Computed values

Co5Sn7 (#107) by r²SCAN -> bulk modulus 98 GPa
Ge4IrPd (#123) by PBEsol -> bulk modulus 134 GPa
I2PSbSr4 (#10) by HSE06 -> bulk modulus 26 GPa
CuMoRuW (#25) by PBEsol -> bulk modulus 279 GPa
O7Si2Y2 (#12) by r2SCAN+rVV10 -> bulk modulus 118 GPa; vs measured: O7Si2Y2 (γ, P21/c): bulk modulus = 112 GPa (ceramic)
half-Heusler NbIrGe (F-43m) by PET-OMAD-S (machine-learned potential) -> bulk modulus 203 GPa
BNiTa4 (#124) by r²SCAN -> bulk modulus 243 GPa
KBrF2 (P63/mmc) by BLYP -> bulk modulus 18 GPa
SiTeY2 (#123) by HSEsol -> bulk modulus 73 GPa
STa (#194) by vdW-DF2 -> bulk modulus 155 GPa
LT-HfMo2O8 by r2SCAN+rVV10 -> bulk modulus 63 GPa
ScZr3 (#44) by r²SCAN -> bulk modulus 84 GPa
GeIr4Si (#31) by r²SCAN -> bulk modulus 286 GPa
K2[B(OH)3](C2O4) (#62) by r2SCAN+rVV10 -> bulk modulus 33 GPa
GaIr2LaTi (#119) by r²SCAN -> bulk modulus 143 GPa
orthoferrite SmFeO3 (Pnma) by r²SCAN -> bulk modulus 190 GPa; vs measured: bulk modulus = 183 GPa (orthorhombic perovskite, powder, synchrotron XRD in diamond anvil cell)